HSE06 hybrid DFT gives PbTi₄C₂Se (P6̄m2) a density of states N(E) averaged over approximately EF ± 0.2 eV of 0.387 states/eV per atom.

GGA-PBEsol gives Sr2Cu2CoO2S2 (I4/mmm) a density of states N(E) averaged over approximately EF ± 0.2 eV of 0.370 states/eV per atom, a degree of spin polarisation around EF of -66.13 % and a maximum local spin moment of 1.558 μB. Measurements on it find an ordered moment of 3.81 μB (for Co, powder neutron diffraction).

r2SCAN+SOC gives the (0001) surface of PtRh₃ (P6₃/mmc) (4.4 Å slab) (remark: doubtful) a density of states N(E) averaged over approximately EF ± 0.2 eV of 1.531 states/eV per atom.

DFT-LDA gives AgPdZn₃ (C2/c) a density of states N(E) averaged over approximately EF ± 0.2 eV of 0.279 states/eV per atom.

HSE06 hybrid DFT gives InZn₂N (P6₃/mmc) (in the Mg₂InN lattice) a density of states N(E) averaged over approximately EF ± 0.2 eV of 0.249 states/eV per atom.

GAM gives GaInSbN (P4/nmm) a density of states N(E) averaged over approximately EF ± 0.2 eV of 0.272 states/eV per atom.

GGA-PBEsol gives Li3Ru (P63/mmc) (on the lattice of Mg3Ru) a density of states N(E) averaged over approximately EF ± 0.2 eV of 1.051 states/eV per atom, a degree of spin polarisation around EF of -72.09 % and a maximum local spin moment of 1.266 μB.

HSE06 hybrid DFT gives PbAgLa (P6₃mc) a density of states N(E) averaged over approximately EF ± 0.2 eV of 0.132 states/eV per atom.

r2SCAN meta-GGA gives Zr₂SiSb₃ (P4̄m2) a density of states N(E) averaged over approximately EF ± 0.2 eV of 0.284 states/eV per atom, a direction-averaged ωp of 3.385 eV, an ωp (basal plane) of 3.973 eV, a c-axis Drude plasma frequency of 1.676 eV, a bulk resistivity × MFP, directional mean of 27.47 10⁻¹⁶ Ω m² and an in-plane ρ0 × λ (⊥ c) of 20.15 10⁻¹⁶ Ω m².

r2SCAN meta-GGA gives NiPtFe₂N (P4/mmm) (at 5 gigapascals) a density of states N(E) averaged over approximately EF ± 0.2 eV of 0.539 states/eV per atom, a degree of spin polarisation around EF of -66.75 %, a maximum local spin moment of 2.842 μB and an element-resolved orbital moment for the most magnetic element of 0.046 μB.

GGA-PBEsol gives the (0 1 0) surface of double perovskite ReInSr₂O₆ (8.6 Å slab) a density of states N(E) averaged over approximately EF ± 0.2 eV of 0.307 states/eV per atom, a degree of spin polarisation around EF of 88.86 % and a maximum local spin moment of 1.215 μB.

AM05 predicts that Ni₂PtFe₃ (Cmmm) (shear strain of +2.4% between the [001] and [100] directions) has a density of states N(E) averaged over approximately EF ± 0.2 eV of 0.621 states/eV per atom, a degree of spin polarisation around EF of -40.84 % and a maximum local spin moment of 2.682 μB.

HSE12 predicts that Mg2Zr2Li (I4/mmm) (remark: doubtful: it relaxed to a cell whose proportions differ from the given one's by over 8%) has a density of states N(E) averaged over approximately EF ± 0.2 eV of 0.476 states/eV per atom, a VRH shear modulus G of 40.81 GPa, an E_VRH of 99.63 GPa, an elastic constant C11 of 105.7 GPa, an elastic constant C12 of 38.56 GPa and an elastic constant C13 of 43.08 GPa.

optB88-vdW predicts that the (001) surface of Y2Pt6Al (C2/m) (6.0 Å film) has a density of states N(E) averaged over approximately EF ± 0.2 eV of 0.584 states/eV per atom.

r2SCAN meta-GGA gives NbO-type WN (biaxially strained by +1% in the (001) plane) a density of states N(E) averaged over approximately EF ± 0.2 eV of 0.264 states/eV per atom, a direction-averaged ωp of 5.439 eV, an ωp (basal plane) of 5.456 eV, a c-axis Drude plasma frequency of 5.405 eV, a bulk resistivity × MFP, directional mean of 11.90 10⁻¹⁶ Ω m² and an in-plane ρ0 × λ (⊥ c) of 11.87 10⁻¹⁶ Ω m².

GGA-PBEsol predicts that the (1 1 0) surface of NiPt₂Fe₂Mn (P4/mmm) (3.8 Å slab) (remark: not the ground state; doubtful) has a density of states N(E) averaged over approximately EF ± 0.2 eV of 1.488 states/eV per atom, a degree of spin polarisation around EF of -20.64 % and a maximum local spin moment of 2.912 μB.

SOGGA predicts that Al₅Ni₂Zr (I4/mmm) has a density of states N(E) averaged over approximately EF ± 0.2 eV of 0.304 states/eV per atom.

r2SCAN meta-GGA predicts that the (001) surface of Hf5Bi4 (I4/m) (5.7 Å film) has a density of states N(E) averaged over approximately EF ± 0.2 eV of 0.796 states/eV per atom.

GGA-PBEsol gives CaGe (Cmcm) (biaxially strained by +1.5% in the (001) plane) a density of states N(E) averaged over approximately EF ± 0.2 eV of 0.468 states/eV per atom, an elastic strain energy of 3.625 meV atom⁻¹ and a half-trace of the in-plane stress tensor (compression negative) of 1.523 GPa.

DFT-LDA predicts that Zn₂CdSTe₂ (C222) (biaxially strained by -1% in the (001) plane) has a density of states N(E) averaged over approximately EF ± 0.2 eV of 0.019 states/eV per atom, an elastic strain energy of 1.265 meV atom⁻¹ and a half-trace of the in-plane stress tensor (compression negative) of -0.884 GPa.

r2SCAN meta-GGA predicts that V3CoNi2Si3 (P3m1) has a density of states N(E) averaged over approximately EF ± 0.2 eV of 0.775 states/eV per atom.